Computed values

Task: estimate the r²SCAN result for rhombohedral ZnTiN2 (R-3m).
Answer: bulk modulus 232 GPa

Q: What does r²SCAN give for Fe5Co6Ga (Cmmm)?
A: The density of states within about 0.4 eV of the Fermi level is 0.274 states/eV per atom, the spin polarisation near the Fermi level is 9.18 % and the largest spin moment on one atom is 3.091 μB.

Q: What does r²SCAN give for orthorhombic Mg3Au2Zn3 (Cmcm)?
A: The mean Bader basin volume (Mg) is 6.5 Å³, the mean Bader basin volume (Au) is 29.4 Å³ and the mean Bader basin volume (Zn) is 20.3 Å³.

Q: What does r²SCAN give for L12 TiPt3?
A: The electrons per atom (filled shells, Ti 3d) is 2.7, the band centre from the Fermi level (filled shells, Ti 3d) is -3.53 eV, the electrons per atom (filled shells, Pt 5d) is 8.9 and the band centre from the Fermi level (filled shells, Pt 5d) is -4.20 eV.

Task: estimate the r²SCAN+rVV10 result for Ti2CoPd2Si4 (P-3m1) (+0.8% uniaxial strain along [11-20]).
Answer: density of states within about 0.2 eV of the Fermi level 0.585 states/eV per atom, energy relative to the unstrained cell 0.459 meV/atom and uniaxial stress, positive in tension 1.039 GPa

Q: What does r²SCAN give for rhombohedral LaMg2Al9 (R-3m)?
A: The elastic constant (C11) is 109 GPa, the elastic constant (C12) is 55.5 GPa, the elastic constant (C13) is 47.3 GPa, the elastic constant (C33) is 132 GPa, the elastic constant (C44) is 34.6 GPa and the elastic constant (C14) is -1.2 GPa.

Task: estimate the r²SCAN+rVV10 result for orthorhombic Ta3W2Sb (Pmm2).
Answer: bulk modulus 233 GPa

Q: What does MACE-MPA-0 (machine-learned potential) give for tetragonal MgPtIn (I4mm)?
A: The volume is 18.5 Å³ per atom.

Q: What does r²SCAN give for LaCo3Sn2 (P63/mmc)?
A: The states at the Fermi level per eV per atom of its element (La 5d) is 0.82, the states at the Fermi level per eV per atom of its element (La 4f) is 0.092, the states at the Fermi level per eV per atom of its element (Co 3d) is 0.94, the states at the Fermi level per eV per atom of its element (Sn 5s) is 0.024 and the states at the Fermi level per eV per atom of its element (Sn 5p) is 0.27.

Q: What does GGA-PBEsol give for tetragonal MnPtCu2 (I4/mmm) (+1.5% uniaxial strain parallel to [110])?
A: The theoretical band gap is 0.00 eV.

Q: What does r²SCAN+SOC give for monoclinic Cs2SnCd2Te4 (C2/m)?
A: The formation energy is -0.79 eV per atom.

Q: What does r²SCAN give for orthorhombic Ta2WGe6 (C222)?
A: The formation energy is -0.06 eV per atom.

Task: estimate the r²SCAN result for rhombohedral Cr4Se3S3 (R3).
Answer: Neel temperature 90 K, mean field temperature 284 K, Curie Weiss temperature 8.1 K, magnon bandwidth 52 meV, fastest magnon speed 4.5 km/s and slowest magnon speed 3.4 km/s

Task: estimate the r²SCAN result for orthorhombic TaCrB3 (Cmcm).
Answer: log moment slope with log volume 4.02 and hydrostatic bulk modulus 260 GPa

Task: estimate the GGA-PBEsol result for Ag2CuNTe4 (P-42c).
Answer: theoretical band gap 0.00 eV

Task: estimate the r²SCAN result for Sr4BiPt4O11 (P-1).
Answer: hole mass (at 4° from [011]) 2.2 m_e, hole mass (at 3° from [01−1]) 5.8 m_e and hole mass (at 4° from the normal to the bc plane) 11 m_e

Task: estimate the r²SCAN result for tetragonal Ga5Al2 (P4/mbm).
Answer: reflectance (450 nm) 90 %, reflectance (550 nm) 90 %, reflectance (633 nm) 91 % and reflectance (650 nm) 91 %

Task: estimate the r²SCAN and r²SCAN+rVV10 result for orthorhombic SbSBr (Pnma).
Answer: electronic permittivity 7.51, ionic permittivity 91.4, refractive index 2.74, birefringence 0.707, reflectance below the gap 0.217 and electronic polarisability 13.1 Å³ per formula unit

Task: estimate the r²SCAN result for the (110) facet of tetragonal Sc4ZrAg5 (P4/mmm) (thickness t = 7.1 Å).
Answer: work function 3.61 eV

Q: What does r²SCAN give for hexagonal Cr4AuGeC2 (P-6m2)?
A: The formation energy is 0.09 eV per atom.

Task: estimate the PET-MAD-S 1.6+D3(BJ) (machine-learned potential) result for rhombohedral BeHg3S2Se2 (R3m).
Answer: formation energy -0.39 eV per atom

Task: estimate the GGA-PBEsol result for tetragonal LaRu2Ga2B (P4/mmm).
Answer: magnetic moment 0.00 μB per atom

Q: What does GGA-PBEsol give for Ba2Ag (R-3m)?
A: The formation energy is -0.09 eV per atom.

Task: estimate the r²SCAN result for tetragonal TaTiSi (P4/nmm).
Answer: density 8.603 g/cm³, mean distance to the nearest neighbour 2.604 Å, lattice constant a 3.739 Å, lattice constant c 7.093 Å and mean distance from the Ta site to its 8 nearest neighbours 2.674 Å

Q: What does r²SCAN+rVV10 give for C2/c Bi2Ti4O11(201) on F-43m GaSb(110)?
A: The work of separation is 0.541 J/m² and the shortest distance across is 1.86 Å.

Q: What does r²SCAN give for orthorhombic SrCa3Ge2 (Pmc21)?
A: The vibrational free energy (50 K) is 24 meV/atom, the vibrational free energy (100 K) is 19 meV/atom, the vibrational free energy (200 K) is -4 meV/atom, the vibrational free energy (298 K) is -38 meV/atom, the vibrational free energy (600 K) is -188 meV/atom and the vibrational free energy (1000 K) is -446 meV/atom.

Q: What does r²SCAN give for ThIr2 (Fd-3m) (remark: metallic, and in good metals electrons carry most of the heat)?
A: The bulk over shear modulus is 2.73, the longitudinal sound speed is 4.22 km/s, the transverse sound speed is 2.09 km/s, the mean sound speed is 2.35 km/s, the Debye temperature is 263 K and the minimum lattice thermal conductivity is 0.66 W/(m K).
In experiments on it, the Debye temperature is 230 K (calorimetric, T³ term of the low-temperature heat capacity).

Task: estimate the r²SCAN result for the (010) surface of Gd2Ti2O7 (C2/m) (ending in Gd over 2 O).
Answer: moment within spheres of topmost atoms (Gd) 6.79 μB

Q: What does r²SCAN give for TaNb3W4 (Pmmm)?
A: The interband ε2 (0.5 eV) is 35, the interband ε2 (0.75 eV) is 26, the interband ε2 (1 eV) is 23, the interband ε2 (1.25 eV) is 22, the interband ε2 (1.5 eV) is 24 and the interband ε2 (2 eV) is 17.

Task: estimate the CCSD(T) embedded in RPA+ result for B_i diffusion in β-Ga2O3 (3+ charge state) (remark: this method missed its lab check).
Answer: migration barrier (along [0 1 0]) 1.20 eV

Q: What does r²SCAN give for orthorhombic CaNi5P2 (Immm)?
A: The magnetic moment is 0.07 μB per atom.

Task: estimate the PBEsol+U result for A-type Eu2O3 (P-3m1) (remark: without LO-TO splitting).
Answer: highest zone-center phonon 466 cm⁻¹
In the lab, Eu2O3 (Ia-3) shows a highest zone-centre phonon of 559 cm⁻¹ (powder, Raman).